DFT results

TiNb2Si2C5 (P3m1) by AM05 → heat of formation 0.01 eV per atom
Co₂GeLa₂Pb₃Si₂ (#5) by r²SCAN → heat of formation -0.33 eV per atom
Bi₃Rb₃Se₈U (#166) by r²SCAN+rVV10 → heat of formation -1.04 eV per atom
Hf4Nb2Sn3C3 (C2/c) by r²SCAN → heat of formation -0.72 eV per atom
K₃LaO₇Si₂ (#194) by r²SCAN → heat of formation -2.89 eV per atom
C₉H₃N₃ (#15) by r²SCAN+rVV10 → heat of formation 0.58 eV per atom
Al₂GaP₃ (#20) by PET-OMat-S (machine-learned potential) → heat of formation -0.56 eV per atom
HfMn2 (R-3m) by r²SCAN → heat of formation -0.15 eV per atom [measured: HfMn2 (P63/mmc): formation enthalpy -60.9 kJ/mol (powder, high-temperature direct synthesis calorimetry)]
Cs2MgH4 (I4/mmm) by revTPSS → heat of formation -0.34 eV per atom
Zr4Ni3Pd (Pmm2) by r²SCAN → heat of formation -0.49 eV per atom
La₂NiSn₃ (#8) by r²SCAN → heat of formation -0.67 eV per atom
Li₂RbSeTeTl (#99), 1/1 superlattice by PBEsol → heat of formation -0.91 eV per atom
Fe₄GaSb (#156) by r²SCAN+rVV10 → heat of formation 0.11 eV per atom
MgCd2Te3 (Imm2) by r²SCAN → heat of formation -0.73 eV per atom
Cl₂F₄MnRb₂ (#139) by r²SCAN+U → heat of formation -2.49 eV per atom
BGe₃Hf₅ (#193) by r²SCAN → heat of formation -0.80 eV per atom
Pb5Se4Te (C2/m) by LAK (remark: doubtful: it includes the strain energy of another functional's geometry) → heat of formation -0.64 eV per atom
BaCaSr₄ (#123) by mBEEF (remark: doubtful: it includes the strain energy of another functional's geometry) → heat of formation 0.03 eV per atom
CoCs₂F₆ (#225) by LDA (remark: doubtful: it includes the strain energy of another functional's geometry) → heat of formation -2.38 eV per atom
CrGe₂V (#11) by r²SCAN → heat of formation -0.06 eV per atom
BaF₁₂V₂ (#166) by HSE06 → heat of formation -3.10 eV per atom
P₂S₈Ti₃ (#164) by r²SCAN+rVV10 → heat of formation -0.98 eV per atom
HSbSr₂ (#129) by r²SCAN+rVV10 → heat of formation -1.09 eV per atom
spinel Fe₂MnO₄ by revPBE → heat of formation -1.24 eV per atom [measured: formation enthalpy -293.5 kcal/mol (spinel, 298 K, galvanic cell EMF)]